First-principles data

CuI2Cl (P21/m)
functional: r2SCAN+rVV10 shifted to the HSE06 gap
calculated onset energy in excess of the band gap Eg: 0.27 eV
photon energy hν at the 10 per micron onset of direct absorption: 1.98 eV
589 nm absorption coefficient due to k-conserving transitions: 20 per μm
limiting efficiency of a 0.5-micrometre-thick solar cell based on the direct absorption spectrum: 21.5 %

Ba5Ga2Al3Ge (P-6m2)
functional: r²SCAN
C11: 63.7 GPa
C12: 19.6 GPa
C13: 19.4 GPa
C33: 67.9 GPa
C44: 21.2 GPa

Y4SnN3 (P63/mmc)
functional: r²SCAN
N(EF) including spin-orbit coupling: 0.16 per eV per atom

1T-stannic selenide (P-3m1), temperature: 300
functional: r2SCAN+rVV10
highest principal lattice thermal conductivity (LTC) at 300 K from an r2SCAN phonon BTE calculation: 9.73 W m⁻¹ K⁻¹
average lattice thermal conductivity κL at 300 K without isotope scattering (Boltzmann transport equation, r2SCAN): 7.12 W m⁻¹ K⁻¹
four-phonon (4ph) share of scattering among the phonons responsible for heat transport at 300 K from the Peierls–Boltzmann equation in r2SCAN: 4.9 %
thermal-conductivity-weighted median phonon mean free path at 300 K from r2SCAN BTE calculations: 31.7 nm
BTE-calculated LTC along the a axis at 300 K using r2SCAN: 9.73 W m⁻¹ K⁻¹
κ_lat,b (300 K, BTE, r2SCAN): 9.73 W m⁻¹ K⁻¹
observed: thermal conductivity 6.9 W/(m K) (single crystal, in the basal plane, 300 K, laser flash)

La4AlGe3 (Pmm2)
functional: r²SCAN
4s-projected electron count per Ge site in the occupied bands: 1.3
band center ε_4s − EF of occupied Ge states: -8.39 eV
4p-projected electron count per Ge site in the occupied bands: 2.8
band center ε_4p − EF of occupied Ge states: -2.35 eV

CoRuP4 (P2/m)
functional: r²SCAN
imaginary part of the interband dielectric function at 0.5 eV: 0.74
imaginary part of the interband dielectric function at 0.75 eV: 2.1
imaginary part of the interband dielectric function at 1 eV: 5.0
imaginary part of the interband dielectric function at 1.25 eV: 3.9
imaginary part of the interband dielectric function at 1.5 eV: 4.5
imaginary part of the interband dielectric function at 2 eV: 9.6

CsSb(PO4)2 (P-3), N on O's site, site 6g at 0.06 0.35 0.37, in the growth that favours it most
functional: r2SCAN with HSE06 band edges
defect formation energy at mid-gap: 3.69 eV

LuCo0.5V0.5O3 (Pnma), randomly mixed alloy
functional: r2SCAN+U
enthalpy of mixing: -40.6 meV/atom
regular-solution coefficient of the mixing energy: -0.811 eV per shared site
spin magnetisation per atom: 0.15 μ_B/atom
density: 8.67 g/cm3
V/V_Vegard − 1: 2.0 %

Ag2ZnSn (P4/mmm)
functional: r²SCAN
color coordinate L*: 86
a* coordinate in CIELAB color space: 2
CIE 1976 b* coordinate: -3
chroma (C*ab): 4

LaYPd4Sn2 (P-6m2)
functional: PBEsol + SOC
Drude plasma frequency in the a direction: 5.2 eV
ωp (E ∥ c): 3.2 eV

Mn8Co13Sb8 (R3m)
functional: r²SCAN
shear modulus μ: 82 GPa
E-modulus: 211 GPa

Ba3Rh(CN)3 (P63/m), positive charge carriers (holes)
functional: HSE06 + SOC
(PF/τ)_max (300 K): 18 ×10¹⁰ W/(m K² s)
(PF/τ)_max (600 K): 27 ×10¹⁰ W/(m K² s)
(PF/τ)_max (900 K): 31 ×10¹⁰ W/(m K² s)

FeIn2O4 (I41/amd)
functional: HSE
size of the largest magnetic moment inside any iron atomic sphere: 3.42 μ_B

Cs2RbKH4 (P4/mmm)
functional: LDA
formation energy per atom: -0.27 eV atom⁻¹

KDyGe2O6 (C2/c)
functional: r²SCAN
remark: 4f levels left out
energy above the convex hull: 0.0 meV/atom
density: 5.12 g/cm3

ZrTi3Ru4 (Pmmm)
functional: r²SCAN
volume-normalised absorption cross-section of a small spherical particle in water over 400–700 nm: 7.2 μm²/μm³
volume-normalised absorption cross-section of a small spherical particle in water over 700–1350 nm: 3.3 μm²/μm³

ZnO (I4cm), (110) surface, 4.5 Å film
functional: r2SCAN+rVV10
surface IP: 5.85 eV
observed: ZnO (P63mc): surface ionisation energy 7.82 eV (photoemission threshold)

Ba4SnS5 (I4)
functional: r2SCAN+rVV10
shear modulus μ: 20 GPa
E-modulus: 53 GPa

lambda-praseodymium orthoborate, Be substituting for B (Be(B))
functional: r2SCAN with HSE06 band edges
remark: 4f levels left out
(0/−1) acceptor level above the valence band: 1.33 eV
(0/−1) acceptor level below the conduction band: 5.01 eV

Cu2HfTe2Se (C2/m)
functional: r²SCAN
phonon free energy Fph(50 K): 23 meV/atom
phonon free energy Fph(100 K): 17 meV/atom
phonon free energy Fph(200 K): -7 meV/atom
phonon free energy Fph(298 K): -43 meV/atom
phonon free energy Fph(600 K): -197 meV/atom
phonon free energy Fph(1000 K): -461 meV/atom

BaAuSeF (Cmme)
functional: r²SCAN
Ba rms displacement from equilibrium along a, ⟨u_a²⟩^(1/2), at 298 K: 0.101 Å
root mean square displacement (RMSD) of Ba along the crystallographic b axis at 298 K: 0.105 Å
u_rms,∥c(Ba, 298 K): 0.117 Å
Au rms displacement from equilibrium along a, ⟨u_a²⟩^(1/2), at 298 K: 0.165 Å
root mean square displacement (RMSD) of Au along the crystallographic b axis at 298 K: 0.138 Å
u_rms,∥c(Au, 298 K): 0.122 Å

LaV2Ge2 (I4/mmm)
functional: r²SCAN
(ρλ)_max (worst transport axis): 88.0 ×10⁻¹⁶ Ω m²

La2Pt4GeSi3 (P-4m2)
functional: r²SCAN
color coordinate L*: 72
a* coordinate in CIELAB color space: 8
CIE 1976 b* coordinate: 3
chroma (C*ab): 9

K5NaO2Br2 (Amm2)
functional: r2SCAN+rVV10
average volume per atom: 25.8 Å3/atom

KPtPaSe3 (Cmcm)
functional: r2SCAN+rVV10
a-axis electron effective mass: 4.6 m0

glassy Se0.6Ge0.23As0.17
functional: r2SCAN+rVV10
remark: a learned potential made the glass; its conductivities tend to be high
κ_min (Cahill-Pohl, 300 K): 0.27 W m⁻¹ K⁻¹
Cahill–Pohl κ_min in the high-temperature limit: 0.27 W m⁻¹ K⁻¹
longitudinal sound velocity: 2.24 km/s
S-wave velocity: 1.23 km/s

La3GaO6 (Cmc21)
functional: r²SCAN
hole effective mass along [001]: 2.1 m0
hole mass along the a-axis: 10 m0
b-axis hole effective mass: 15 m0

NaCuIn2Se4 (Aem2)
functional: r²SCAN
calculated electronic band gap: 0.24 eV

Mo2NiPt8 (C2/m)
functional: r²SCAN
principal EFG component Vzz at the Ni site: 5.29 ×10²¹ V/m²
asymmetry parameter of the electric field gradient at Ni: 0.71

Ba2CdP2 (Cmc21)
functional: r2SCAN+rVV10
principal EFG component Vzz at the Cd site: -5.86 ×10²¹ V/m²
asymmetry parameter of the electric field gradient at Cd: 0.84

BiSnO2F (P21/m)
functional: r²SCAN
⟨V_Bader⟩(Bi): 19.9 Å3
⟨V_Bader⟩(Sn): 27.0 Å3
⟨V_Bader⟩(O): 12.8 Å3
⟨V_Bader⟩(F): 12.7 Å3

La3Rh2 (P-3m1)
functional: r²SCAN
wavelength of the reflectance dip: 460 nm
reflectance at the dip: 48 %